Q: What does r2SCAN+rVV10 give for AsS₃Sc [Pnma] (evaluated at temperature T = 600 K)?
A: The lattice thermal conductivity (b) is 4.1 W/(m K).

Q: What does r2SCAN give for Ba₂CaCu₃F₁₄ [C2/c] (evaluated at temperature T = 300 K)?
A: The lattice thermal conductivity is 1.2 W/(m K), the isotopically pure lattice thermal conductivity is 1.2 W/(m K), the lattice thermal conductivity in 100 nm grains is 1.1 W/(m K), the lattice thermal diffusivity is 0.46 mm²/s, the isochoric heat capacity is 2.71 MJ/(m³ K) and the heat capacity weighted anharmonic linewidth percent of frequency is 4.2.

Q: What does r2SCAN give for KPt₂S₃ [R-3m] (evaluated at temperature T = 300 K)?
A: The lattice thermal conductivity (a) is 4.9 W/(m K), the lattice thermal conductivity (b) is 4.9 W/(m K) and the lattice thermal conductivity (c) is 0.66 W/(m K).

Task: estimate the r2SCAN+rVV10 result for baria (BaO) [P6₃/mmc] (evaluated at temperature T = 300 K).
Answer: lattice thermal conductivity (a) 5.9 W/(m K), lattice thermal conductivity (b) 5.9 W/(m K) and lattice thermal conductivity (c) 9.2 W/(m K)
As measured, BaO (Fm-3m) has a thermal conductivity of 3 W/(m K) (ceramic, 298 K) and a thermal conductivity of 3 W/(m K) (300 K, experimental value quoted from Landolt-Börnstein).

Q: What does r2SCAN give for La₂N₆SrTa₂ [I4/mmm] (evaluated at temperature T = 300 K)?
A: The lattice thermal conductivity is 5.2 W/(m K), the isotopically pure lattice thermal conductivity is 5.2 W/(m K), the lattice thermal conductivity in 100 nm grains is 4.2 W/(m K), the lattice thermal diffusivity is 2.4 mm²/s, the isochoric heat capacity is 2.17 MJ/(m³ K) and the heat capacity weighted anharmonic linewidth percent of frequency is 2.4.

Q: What does r2SCAN+rVV10 give for Ag₂S₂Se₂SnSr [C2] (evaluated at temperature T = 300 K)?
A: The lattice thermal conductivity (a) is 0.52 W/(m K), the lattice thermal conductivity (b) is 0.47 W/(m K) and the lattice thermal conductivity (c) is 0.70 W/(m K).

Task: estimate the r2SCAN result for MgZn3S4 [Pm] (at 600 K).
Answer: lattice thermal conductivity 7.1 W/(m K), isotopically pure lattice thermal conductivity 7.2 W/(m K), lattice thermal conductivity in 100 nm grains 3.7 W/(m K), lattice thermal diffusivity 3.6 mm²/s, isochoric heat capacity 1.98 MJ/(m³ K) and heat capacity weighted anharmonic linewidth percent of frequency 3.5

Q: What does r2SCAN give for double perovskite Ca₂InO₆Os (evaluated at temperature T = 300 K)?
A: The lattice thermal conductivity (a) is 5.3 W/(m K), the lattice thermal conductivity (b) is 5.3 W/(m K) and the lattice thermal conductivity (c) is 5.4 W/(m K).

Q: What does r2SCAN+U give for monoclinic lanthanum cobalt manganese oxide (evaluated at temperature T = 300 K)?
A: The lattice thermal conductivity (a) is 4.9 W/(m K), the lattice thermal conductivity (b) is 4.2 W/(m K) and the lattice thermal conductivity (c) is 4.4 W/(m K).

Q: What does r2SCAN give for CaN₂Ti [Pmmn] (evaluated at temperature T = 300 K)?
A: The lattice thermal conductivity is 7.7 W/(m K), the isotopically pure lattice thermal conductivity is 7.7 W/(m K), the lattice thermal conductivity in 100 nm grains is 6.1 W/(m K), the lattice thermal diffusivity is 3.3 mm²/s, the isochoric heat capacity is 2.35 MJ/(m³ K) and the heat capacity weighted anharmonic linewidth percent of frequency is 2.7.

Q: What does r2SCAN+U give for AlCr₂InO₆ [R3] (evaluated at temperature T = 300 K)?
A: The lattice thermal conductivity (a) is 16 W/(m K), the lattice thermal conductivity (b) is 16 W/(m K) and the lattice thermal conductivity (c) is 16 W/(m K).

Q: What does r2SCAN give for zinc tantalate (ZnTa₂O₆) [Imm2] (evaluated at temperature T = 300 K)?
A: The lattice thermal conductivity (a) is 5.2 W/(m K), the lattice thermal conductivity (b) is 5.3 W/(m K) and the lattice thermal conductivity (c) is 3.5 W/(m K).

Q: What does r2SCAN give for polar orthorhombic zirconium(IV) oxide (evaluated at temperature T = 600 K)?
A: The lattice thermal conductivity is 4.5 W/(m K), the isotopically pure lattice thermal conductivity is 4.5 W/(m K), the lattice thermal conductivity in 100 nm grains is 3.8 W/(m K), the lattice thermal diffusivity is 1.3 mm²/s, the isochoric heat capacity is 3.36 MJ/(m³ K) and the heat capacity weighted anharmonic linewidth percent of frequency is 4.2.

Q: What does r2SCAN+rVV10 give for Br₆Pb₂Pd [P2₁/c] (evaluated at temperature T = 300 K)?
A: The lattice thermal conductivity is 0.41 W/(m K), the isotopically pure lattice thermal conductivity is 0.41 W/(m K), the lattice thermal conductivity in 100 nm grains is 0.36 W/(m K), the lattice thermal diffusivity is 0.30 mm²/s, the isochoric heat capacity is 1.39 MJ/(m³ K) and the heat capacity weighted anharmonic linewidth percent of frequency is 7.1.

Task: estimate the r2SCAN+rVV10 result for MgIn2S4 [I-42m] (at 300 K).
Answer: lattice thermal conductivity (a) 9.1 W/(m K), lattice thermal conductivity (b) 9.1 W/(m K) and lattice thermal conductivity (c) 5.8 W/(m K)

Q: What does r2SCAN give for Ca7Mg2N6 [C2/m] (at 300 K)?
A: The lattice thermal conductivity (a) is 2.5 W/(m K), the lattice thermal conductivity (b) is 2.0 W/(m K) and the lattice thermal conductivity (c) is 2.4 W/(m K).

Q: What does r2SCAN+rVV10 give for SnO [Pmn21] (at 300 K)?
A: The lattice thermal conductivity is 13 W/(m K), the isotopically pure lattice thermal conductivity is 14 W/(m K), the lattice thermal conductivity in 100 nm grains is 6.4 W/(m K), the lattice thermal diffusivity is 7.2 mm²/s, the isochoric heat capacity is 1.86 MJ/(m³ K) and the heat capacity weighted anharmonic linewidth percent of frequency is 1.5.

Q: What does r2SCAN give for barium zinc diphosphate (BaZnP₂O₇) [P-1] (evaluated at temperature T = 600 K)?
A: The lattice thermal conductivity (a) is 1.3 W/(m K), the lattice thermal conductivity (b) is 0.74 W/(m K) and the lattice thermal conductivity (c) is 1.1 W/(m K).

Q: What does r2SCAN+rVV10 give for CuGaTe₄Zn₂ [I-42m] (evaluated at temperature T = 300 K)?
A: The lattice thermal conductivity is 13 W/(m K), the isotopically pure lattice thermal conductivity is 13 W/(m K), the lattice thermal conductivity in 100 nm grains is 5.3 W/(m K), the lattice thermal diffusivity is 9.1 mm²/s, the isochoric heat capacity is 1.45 MJ/(m³ K) and the heat capacity weighted anharmonic linewidth percent of frequency is 0.99.

Task: estimate the r2SCAN+U result for B₇Fe₃O₁₄ [Cc] (evaluated at temperature T = 600 K).
Answer: lattice thermal conductivity 5.8 W/(m K), isotopically pure lattice thermal conductivity 5.8 W/(m K), lattice thermal conductivity in 100 nm grains 4.1 W/(m K), lattice thermal diffusivity 1.6 mm²/s, isochoric heat capacity 3.66 MJ/(m³ K) and heat capacity weighted anharmonic linewidth percent of frequency 1.7

Task: estimate the r2SCAN result for GeRhTa [F-43m] (evaluated at temperature T = 300 K).
Answer: lattice thermal conductivity 28 W/(m K), isotopically pure lattice thermal conductivity 30 W/(m K), lattice thermal conductivity in 100 nm grains 14 W/(m K), lattice thermal diffusivity 13 mm²/s, isochoric heat capacity 2.23 MJ/(m³ K) and heat capacity weighted anharmonic linewidth percent of frequency 0.35

Task: estimate the r2SCAN+rVV10 result for Ga2Te5 [Cmc21] (at 300 K).
Answer: lattice thermal conductivity (a) 5.7 W/(m K), lattice thermal conductivity (b) 1.4 W/(m K) and lattice thermal conductivity (c) 0.71 W/(m K)

Task: estimate the r2SCAN result for Ge₃O₄ [P4₂/mbc] (evaluated at temperature T = 300 K).
Answer: lattice thermal conductivity (a) 7.2 W/(m K), lattice thermal conductivity (b) 7.2 W/(m K) and lattice thermal conductivity (c) 14 W/(m K)

Task: estimate the r2SCAN result for yttrium cyanamide (Y₂(CN₂)₃) [C2/m] (evaluated at temperature T = 300 K).
Answer: lattice thermal conductivity (a) 6.9 W/(m K), lattice thermal conductivity (b) 8.0 W/(m K) and lattice thermal conductivity (c) 14 W/(m K)